compound; space group; system; theory; remark; result; expt.
rhombohedral SmNa2KI6; R3; -; r2SCAN+rVV10; -; volume 40.9 Å³ per atom; -
tetragonal Fe4VHf5; P4/mmm; -; r2SCAN; -; "mean Bader basin volume (Hf) 14.7 Å³; mean Bader basin volume (V) 17.4 Å³; mean Bader basin volume (Fe) 17.5 Å³"; -
monoclinic ordered CdGeAs1.5P0.5; C2; free holes; r2SCAN with spin–orbit coupling; The undoped crystal's own electrons and holes change the coefficient by 10 μV/K or more up to 10¹⁸ per cm³ at 600 K and up to 10¹⁹ at 900 K, and the second set's often at heavier doping and lower temperature too. Those values hang on the gap, and on giving electrons and holes the same relaxation time. r2SCAN usually makes a gap too narrow. HSE06 gives these bands a gap of 0.83 eV; "Seebeck coefficient at 600 K (doping 1e+18 per cm³) 475 μV/K; Seebeck coefficient at 600 K (doping 1e+19 per cm³) 318 μV/K; Seebeck coefficient at 600 K (doping 1e+20 per cm³) 175 μV/K; Seebeck coefficient at 600 K (doping 1e+21 per cm³) 80 μV/K"; -
cubic Be7C2N2; Fd-3m; neutral vacant N site (VN); r2SCAN; -; change of the net moment by a vacancy 0.74 μB; -
SbF3; Ama2; at 1 GPa; rVV10; doubtful: it relaxed to a cell whose proportions differ from the given one's by over 8%; volume 15.1 Å³ per atom; SbF3 (Ama2) at ambient pressure: volume 16.76 Å³/atom (diffraction)
monoclinic ZnRh4Ni2; C2/m; -; r2SCAN; -; "field gradient Vzz (Ni) -0.89 ×10²¹ V/m²; field gradient's asymmetry (Ni) 0.90; quadrupole coupling size (Ni) 3.47 MHz; highest NQR line (Ni) 1.96 MHz; field gradient Vzz (Zn) 0.97 ×10²¹ V/m²; field gradient's asymmetry (Zn) 0.41"; -
tetragonal CuZnO2; P4/mmm; -; vdW-DF3-opt1; -; volume 9.5 Å³ per atom; -
V2WBr12; C2/m; -; r2SCAN+U+rVV10 shifted to the HSE06 gap; -; "refractive index at 589 nm (at 23° from c) 3.09; refractive index at 589 nm (at 24° from a) 3.31; refractive index at 589 nm (along b) 3.46"; -
rhombohedral HfNa2I6; R-3; free-standing 2D crystal, 3 monolayers; r2SCAN+D3(BJ); -; cleavage energy 0.19 J/m²; -
orthorhombic Sc5SbTe4; Immm; -; r2SCAN+rVV10; -; "colour CIELAB (L*) 57; colour CIELAB (a*) 1; colour CIELAB (b*) -5; colour CIELAB (C*) 5"; -
monoclinic Co3PdSiGe3; Cm; substitutional Pt impurity at the Pd site (PtPd), 1 in every 4 substituted; r2SCAN+SOC; doubtful: it includes the strain energy of another functional's geometry; substitution energy -0.11 eV; -
cubic AlRuCoNb; F-43m; -; r2SCAN; -; "elastic constant (C11) 308 GPa; elastic constant (C12) 168 GPa; elastic constant (C44) 123 GPa"; -
orthorhombic NiLaB3O7(221); Cmme; outermost layer 2 O, subsurface B, from the bulk band edges; HSE06; -; surface ionization energy 7.26 eV; -
orthorhombic Co2CrScSb2; Pmn21; -; r2SCAN; -; "field gradient Vzz (Sc) -0.29 ×10²¹ V/m²; field gradient's asymmetry (Sc) 0.24; quadrupole coupling size (Sc) 1.54 MHz; highest NQR line (Sc) 0.327 MHz; field gradient Vzz (Cr) 0.71 ×10²¹ V/m²; field gradient's asymmetry (Cr) 0.57"; -
tetragonal ZnCa4; I4/m; lattice parameters set to Sr4Zn values; PET-OMAD-S (machine-learned potential); -; lowest optical phonon at the zone centre (negative if imaginary) 56.85 cm⁻¹; -
monoclinic ScBiSn2Se2S3; Cm; (001) plane strained biaxially by +3.6%; OFR2; -; mean electron mass 0.24 electron masses; -